At the SG4 level, Cs₂InBr₃Cl₂ in Cm shows a B0 of 6 GPa.
At the PET-OMat-S (machine-learned potential) level, SrNbB₄ (strontium niobium boride) in P6/mmm shows a B0 of 185 GPa.
According to r2SCAN+rVV10, La₃NTe₃ in Cmce has a B0 of 55 GPa.
At the r2SCAN level, EuTiO3 in Pm-3m shows a B0 of 195 GPa. Experimentally, EuTiO3 (Pm-3m) has a bulk modulus of 180.9 GPa (cubic perovskite, powder, 300 K, high-pressure x-ray diffraction).
According to r2SCAN, AgAu₇Al₂ intermetallic in I4/mmm has a B0 of 125 GPa.
At the r2SCAN level, LaYO₃ (lanthanum yttrium oxide) in R-3 shows a B0 of 126 GPa.
According to r2SCAN+rVV10, NbSeS in P6₃mc has a B0 of 48 GPa.
At the r2SCAN level, Sr6YAl(BO3)6 in R-3 shows a B0 of 93 GPa.
At the r2SCAN+U level, Ni₈Sn₇V(BO₃)₁₆ in R-3 shows a B0 of 176 GPa.
At the r2SCAN+U level, CoTiO₃ (cobalt titanium oxide) in R-3 shows a B0 of 194 GPa.
According to r2SCAN+U, ZnFe(O₂)F₅ in Imma has a B0 of 36 GPa.
According to r2SCAN, EuPd3S4 in Pm-3n has a B0 of 106 GPa. When EuPd3S4 (cubic, charge-ordered NaPt3O4-derived, Pm-3) is measured, the bulk modulus is 103.5 GPa (300 K, synchrotron powder XRD).
According to r2SCAN, Pt₅Ga intermetallic in Cmmm has a B0 of 250 GPa.
At the r2SCAN level, SrIn₂Bi intermetallic in P4/mmm shows a B0 of 35 GPa.
At the r2SCAN+rVV10 level, V2MoRu in Fm-3m shows a B0 of 265 GPa.
According to r2SCAN+U, NaGd₁₅Ti₁₅PO₄₈ in P1 has a B0 of 171 GPa.
According to r2SCAN, Rb2LiTbCl6 in Fm-3m has a B0 of 24 GPa.
At the MACE-MPA-0+D3(BJ) (machine-learned potential) level, ordered Zn₀.₅Cd₀.₅TiO₃ in R3 (superlattice with a 1 + 1 repeat) shows a B0 of 162 GPa.
According to r2SCAN, Mg₃Sc₄O₆N₂ in I4/mmm has a B0 of 179 GPa.
According to r2SCAN+rVV10, Ta₅S₂ (tantalum sulfide) in I4/mmm has a B0 of 117 GPa.
According to PBEsol, Zr₂MoRh intermetallic in Fm-3m has a B0 of 176 GPa.
At the PBEsol level, HfZrB4 in Pmmm shows a B0 of 258 GPa.
At the r2SCAN level, ZnAlON in Pmc2₁ shows a B0 of 172 GPa.
At the r2SCAN level, MnBe12 in I4/mmm shows a B0 of 118 GPa.
At the LAK level, BaB₆ (barium boride) in Pm-3m shows a B0 of 148 GPa.
At the r2SCAN level, Li₂SnF₆ (lithium tin fluoride) in P4₂/mnm shows a B0 of 55 GPa.
At the r2SCAN level, Y₄CuGa₁₂ intermetallic in Im-3m shows a B0 of 80 GPa.
According to r2SCAN, TiFeCuGa intermetallic in F-43m has a B0 of 148 GPa.
According to r2SCAN+U+rVV10, FeVMoO₇ (iron vanadium molybdenum oxide) in P-1 has a B0 of 49 GPa.
According to r2SCAN, Ag₄Zn intermetallic in Immm has a B0 of 105 GPa.
At the r2SCAN+U level, Al₂MoF₉ (aluminum molybdenum fluoride) in P-3m1 shows a B0 of 122 GPa.
At the r2SCAN level, Ho₃Ir₃Ga₈ intermetallic in Immm shows a B0 of 113 GPa.